Calculated properties

Crystal, Space group, System, measured, Functional, Remark, Result
tetragonal Y2FeCo3Si4, "P-4m2, tetragonal", "Rh dopant on a Co site (site 2 of 3), 1 in 12", -, GGA-PBEsol, -, DOS within ~0.4 eV of EF 0.578 states/eV per atom
triclinic C12H32Cl2CuN4O8, "P-1, triclinic", -, -, r²SCAN+rVV10, -, site-projected magnetic moment of Cu 0.57 μB
orthorhombic PbZrO3, "Pbam, orthorhombic", "F dopant on an O site, site 4g at 0.2 0.9 0, in the growth that favours it most", -, r²SCAN with HSE06 band edges, further charges may be stable, defect formation enthalpy with the Fermi energy at midgap 0.05 eV
triclinic ZnTaO3F, "P-1, triclinic", "S dopant on a F site, in the growth that favours it most", -, r²SCAN with HSE06 band edges, further charges may be stable, defect formation enthalpy with the Fermi energy at midgap 2.42 eV
defect chalcopyrite ZnAl2Se4, -, -, "band gap 3.52 eV (13 K, optical energy gap)", r²SCAN+rVV10, -, calculated band gap 2.89 eV
orthorhombic CsIrNbO6, "Imma, orthorhombic", -, -, r²SCAN, -, electron effective mass along [100] 0.50 mₑ; electron effective mass me* along the c direction 3.1 mₑ; effective electron mass in the b direction 6.4 mₑ
monoclinic NaThO(AsO4), "C2/c, monoclinic", -, -, r²SCAN, -, energy above hull (E_hull) 90 meV atom⁻¹; E_coh 5.55 eV per atom; density ρ 5.04 g cm⁻³; formation enthalpy with spin-orbit coupling -2.540 eV per atom
K2HgTiSe4, I-42m, -, -, MACE-MPA-0+D3(BJ) (machine-learned potential), -, ΔEf -0.97 eV per atom
tetragonal YPtAu2, "I4/mmm, tetragonal", -, -, MACE-MPA-0 (machine-learned potential), -, minimum optical phonon frequency ω_min at the Γ point (imaginary modes negative) 69.89 1/cm
HfZrOsPdSb2, Pmm2, -, -, "r²SCAN with the gap of HSE06, with independent particles", -, optical constant k of the film at 365 nm 2.82; film refractive index at 365 nm 3.94
MgPtAu2, P4/mmm, -, -, r²SCAN, -, second-order elastic constant C11 214 GPa; second-order elastic constant C12 114 GPa; second-order elastic constant C13 133 GPa; second-order elastic constant C33 214 GPa; second-order elastic constant C44 82.3 GPa; second-order elastic constant C66 45.1 GPa
Aurivillius-phase SrBi2Nb2O9, "Cmc21, orthorhombic", "Sr vacancy, in the growth that favours it most", -, r²SCAN with HSE06 band edges, further charges may be stable, energy of formation for net charge +4 with the electron chemical potential at the VBM 1.27 eV; energy of formation for net charge +3 with the electron chemical potential at the VBM 0.85 eV; energy of formation for net charge +2 with the electron chemical potential at the VBM 1.47 eV; energy of formation for net charge +1 with the electron chemical potential at the VBM 2.44 eV; energy of formation for net charge 0 with the electron chemical potential at the VBM 3.64 eV; energy of formation for net charge -2 with the electron chemical potential at the VBM 4.99 eV
monoclinic Y3Zr2TaN6, "C2/m, monoclinic", -, -, HSE, -, calculated electronic band gap Eg with SOC included 0.00 eV
tetragonal LaIr2Si, "I41/amd, tetragonal", -, -, r²SCAN, -, CIELAB lightness L* 78; color coordinate a* -1; CIE 1976 b* coordinate 2; chroma in the CIE L*a*b* colour space 3
orthorhombic Ac(CN2)F, "Cmcm, orthorhombic", -, -, r²SCAN shifted to the HSE06 gap, -, RI at 589 nm (along a) 1.79; nb(589 nm) 2.22; refractive index n in the crystallographic c direction at λ = 589 nm 1.88
monoclinic Ag2Ti4O9, "C2/m, monoclinic", -, -, r²SCAN+SOC, -, undoped thermopower S at 900 K with relaxation time inversely proportional to the DOS -283 μV/K
cubic Cd3BeTe4, "P-43m, cubic", Cd on the Te site, -, r²SCAN+rVV10 with HSE06 band edges, -, number of unpaired electrons in the +2 charge state 0.00; number of unpaired electrons in the +1 charge state 1; number of unpaired electrons in the 0 charge state 0.00; number of unpaired electrons in the -1 charge state 1; number of unpaired electrons in the -2 charge state 0.00
orthorhombic MgZnO2, "Pna21, orthorhombic", positive charge carriers (holes), -, r²SCAN+SOC, -, S at carrier concentration 1e+18 cm⁻³ and T = 600 K 826 μV/K; S at carrier concentration 1e+19 cm⁻³ and T = 600 K 627 μV/K; S at carrier concentration 1e+20 cm⁻³ and T = 600 K 429 μV/K; S at carrier concentration 1e+21 cm⁻³ and T = 600 K 235 μV/K
monoclinic Pt2AuGe4, "C2/m, monoclinic", -, -, r²SCAN, elastically unstable, density ρ 11.3 g cm⁻³
Ti4ZrFe5, P4/mmm, at 6 GPa, -, r²SCAN+rVV10, -, mean atomic volume 12.8 Å³ per atom
triclinic C11H12ClO4P, "P-1, triclinic", -, -, r²SCAN+rVV10, -, second-order elastic constant C11 29.0 GPa; second-order elastic constant C12 8.3 GPa; second-order elastic constant C13 10.1 GPa; second-order elastic constant C22 22.4 GPa; second-order elastic constant C23 9.1 GPa; second-order elastic constant C33 18.9 GPa
tetragonal Sr2CrF6, "P4/mbm, tetragonal", -, -, r²SCAN+U, -, largest site-resolved magnetic moment 2.86 μB; μ0M 0.00 T; ferromagnetic stabilization energy relative to the lowest competing magnetic order -40 meV per magnetic atom
amorphous La2Si2O7, -, Ce on La's site, -, HSE, this method failed its lab check; a learned potential made the glass; the carrier often lies away from the defect, σ of ε(0/-1) − E_VBM over sites 0.38 eV
monoclinic Na3CaFe2(PO4)3, "C2/c, monoclinic", -, -, r²SCAN+U, -, rigidity modulus 35 GPa; Young's modulus of elasticity 93 GPa